Simulation summary

formula	space group	system	experimental value	theory	remark	result
F (fluorine)	P6₃/m	pressurized to 4 GPa	-	HSE06+D3	doubtful: two programs disagree under rVV10	calculated smallest direct gap 6.496 eV
RbIBr₂ (rubidium dibromoiodide)	P6₃/mmc	-	-	SCAN	-	calculated smallest direct gap 2.230 eV
HfSe₂ (hafnium diselenide)	R3̄m	-	HfSe2 (1T, P-3m1): smallest direct gap = 2.02 eV (reflectivity)	sX-LDA	-	calculated smallest direct gap 1.762 eV
In4SeS3	Cm	+1% biaxial strain in the (100) plane, other dimensions held	-	HSE06+D3(BJ)	-	calculated smallest direct gap 1.328 eV; energy relative to the unstrained cell 1.742 meV/atom; mean in-plane stress, positive in tension 1.055 GPa
PbClI	P3m1	two-dimensional crystal, 3L	-	LDA	-	calculated smallest direct gap 2.381 eV
SrPtSe6	P-1	-	-	PBEsol	-	calculated smallest direct gap 0.571 eV
Na₄OBrI	I4mm	-	-	DD-r²SCANH	-	calculated smallest direct gap 5.001 eV
Li₃SbSe₂Te₂	Cmm2	-	-	HISS	-	calculated smallest direct gap 2.352 eV; shear modulus (Hill average) 4.41 GPa; Young's modulus (Hill average) 11.00 GPa; Poisson's ratio (Hill average) 0.246; longitudinal speed of sound in a polycrystal 2.014 km/s; transverse speed of sound in a polycrystal 1.168 km/s
TeOBr₄	I4/m	-	-	HSE06	-	calculated smallest direct gap 1.029 eV
NbRb₃O₄	I4̄2m	+4.5% biaxial strain in (100), no Poisson relaxation	-	GW (G0W0 from PBEsol)	-	calculated smallest direct gap 4.835 eV
NaRbTeBr₄Cl₂	C2	-	-	AM05	-	calculated smallest direct gap 2.838 eV
Na₄TeO₅	I4	+1% (110) biaxial strain	-	TPSSh	-	calculated smallest direct gap 3.196 eV